Calculated properties

Ca2La2N3 (calcium lanthanum nitride) (space group C2/m, No. 12) by DFT-r2SCAN => bulk modulus 74 GPa
LaMg2Si2 (lanthanum magnesium silicide) (space group I4/mmm, No. 139) by HISS+SOC => density of states within about 0.2 eV of the Fermi level 0.354 states/eV per atom
CrNi14Zn intermetallic (space group P4/mmm, No. 123) by DFT-r2SCAN => calculated band gap 0.00 eV
Ca2ZnPAs (space group Cmc21, No. 36) by DFT-PBEsol => bulk modulus 56 GPa
Pm-3m Fe4N(110) on C2/c Cu6Sn5(001) by r²SCAN+rVV10 => work of separation 3.04 J/m², shortest distance across 2.45 Å, contact potential -0.639 eV
RhPd8Ag2 intermetallic (space group C2/m, No. 12) by DFT-r2SCAN => states at the Fermi level per eV per atom of its element (Rh 4d) 2.02, states at the Fermi level per eV per atom of its element (Pd 4d) 0.97, states at the Fermi level per eV per atom of its element (Ag 4d) 0.12
Ni(VO)2(PO4)2·4H2O (space group I4/m, No. 87), at 300 K by r²SCAN+U => cubic forces at classical thermal displacements percent of harmonic 16
D022 TaNi3 by SevenNet-0 (machine-learned potential) => volume 12.3 Å³ per atom [experiment: volume = 12.26 Å³/atom (diffraction)]
Al6P3AsSb2 (space group P3m1), neutral P-on-As antisite, 48-atom cell by DFT-HSE06 => calculated widest gap near the Fermi level 0.792 eV, calculated gap between filled and empty levels 0.792 eV
Ti2MoNi (space group P4/mmm) by DFT-r2SCAN => elastic constant (C11) 263 GPa, elastic constant (C12) 148 GPa, elastic constant (C13) 121 GPa, elastic constant (C33) 293 GPa, elastic constant (C44) 58.9 GPa, elastic constant (C66) 113 GPa
ZrCr2Mn intermetallic (space group F-43m, No. 216) by DFT-PBEsol => lowest optical phonon at the zone centre (negative if imaginary) 241.5 cm⁻¹
Y5Sb4S (space group I4/m, No. 87) by r²SCAN+rVV10, with independent particles => film's extinction coefficient k at 248 nm 2.07, film's refractive index n at 248 nm 2.27
AcSeS (space group P21/c, No. 14) by r²SCAN+rVV10 shifted to the HSE06 gap => refractive index at long wavelengths 2.96, electronic permittivity 8.75, refractive index at 589 nm 4.50, birefringence at long wavelengths 0.755, birefringence at 589 nm 3.091, onset of direct absorption at 1 per μm 2.10 eV
NaTaCl6 in bilayer form by r²SCAN+rVV10 => work of separation 0.219 J/m², shear stiffness 15.0 GPa/nm, gap between the layers' outermost nuclei 0.130 Å
In2UCl4F2 (space group C2/m, No. 12) by r²SCAN+rVV10 => effective density of valence states at 300 K 5.9e+20 per cm³, distance to the next valence band of its spin 0.10 eV, distance to the valence top of the other spin 0.92 eV
BaAcMnN4 (barium actinium manganese nitride) (space group P21/m, No. 11) by DFT-r2SCAN => mean Bader charge (Ba) 1.51 e, mean Bader charge (Mn) 1.56 e, mean Bader charge (Ac) 2.11 e, mean Bader charge (N) -1.30 e